Computed values

r²SCAN gives Zr$_{3}$Os$_{3}$BeSi$_{2}$ (11$\bar{2}$1) (P$\bar{6}$2m) a surface energy of 2.61 J/m².
r2SCAN+rVV10 gives cubic ScAuSn(100)/orthorhombic OsAs$_{2}$(101) a work of separation of 2.15 J/m², a shortest distance across of 2.57 Å and an interface dipole of -1.02 eV.
r2SCAN + SOC gives electrons in Sr(N3)2 (Fddd) a Seebeck coefficient at 300 K (doping 1e+18 per cm³) of -490 μV/K, a Seebeck coefficient at 300 K (doping 1e+19 per cm³) of -294 μV/K, a Seebeck coefficient at 300 K (doping 1e+20 per cm³) of -122 μV/K and a Seebeck coefficient at 300 K (doping 1e+21 per cm³) of -32 μV/K.
r²SCAN gives Zr$_{2}$Co (I4/mcm) a volume of 18.6 Å³ per atom. In experiments on it, the volume is 18.62 Å³/atom (diffraction).